DFT results

* PdNb₂Se₂S₄ (space group C2/m, #12), 300 K: r²SCAN+rVV10 median speed (heat carriers along the best direction) 2.7 km/s, median lifetime (heat carriers along the best direction) 20 ps
* C10H8Br2CdCl2N2 (space group P21/c): r²SCAN+rVV10 mean Bader basin volume (N) 13.6 Å³, mean Bader basin volume (H) 5.8 Å³, mean Bader basin volume (Cd) 15.7 Å³, mean Bader basin volume (C) 10.3 Å³, mean Bader basin volume (Br) 33.8 Å³, mean Bader basin volume (Cl) 30.6 Å³
* bixbyite diindium trioxide (space group Ia3̄, #206), pair made of Ti substituting for In and the In vacancy: HSE06 hybrid DFT binding energy (positive if they attract) (Fermi level at the conduction band's bottom) 1.55 eV, binding energy (positive if they attract) (between neutral defects) 1.32 eV
* hexagonal cadmium monosulfide: AM05 theoretical band gap 1.16 eV [measured: band gap 2.42 eV (hexagonal)]
* AuIrMg₂ (space group I4/mmm, #139), 193Ir Mössbauer spectrum: r2SCAN meta-GGA isomer shift against Ir metal (Ir) -0.09 mm/s
* Ca2Ti3O8 (space group C2/m): the RPA on the bulk modulus (on r²SCAN's orbitals) bulk modulus by the RPA 136 GPa
* BiSbNb₂O₈ (space group Cm, #8), 1/1 superlattice: WC volume 13.6 Å³ per atom
* Mg2Si (space group Fm-3m): HSE06@PBE theoretical band gap 0.60 eV [measured: band gap 0.77 eV (extrapolated to 0 K)]
* RuFe₃Zr₄Ge₄ (space group P4̄2m, #111): r2SCAN meta-GGA largest atomic moment 2.78 μB, magnetisation 0.48 T, size of the spin polarisation at Fermi level 43 %, lead of parallel spins over the best other order 37 meV per magnetic atom
* KLi2(OH)3 (space group P21/m): r²SCAN with spin–orbit coupling valence spin splitting 0.00 meV, valence spin splitting coefficient α 0.00 eV Å, conduction spin splitting 0.00 meV, conduction spin splitting coefficient α 0.00 eV Å
* Cu₃SbSe₃ (space group Pnma, #62), Se vacancy, Wyckoff 8d, x = 0.16, y = 0.06, z = 0.84: HSE06 hybrid DFT (remark: further charges may be stable) transition level above valence band (+2/+1) 0.03 eV, transition level below conduction band (+2/+1) 1.29 eV, transition level above valence band (+1/0) 0.36 eV, transition level below conduction band (+1/0) 0.96 eV
* Mg2HgZnSe4 (space group I-42m), N on Se's site: DD-RSH-CAM transition level above valence band (+2/+1) 0.26 eV, transition level below conduction band (+2/+1) 2.50 eV, transition level above valence band (+1/-1) 1.04 eV, transition level below conduction band (+1/-1) 1.72 eV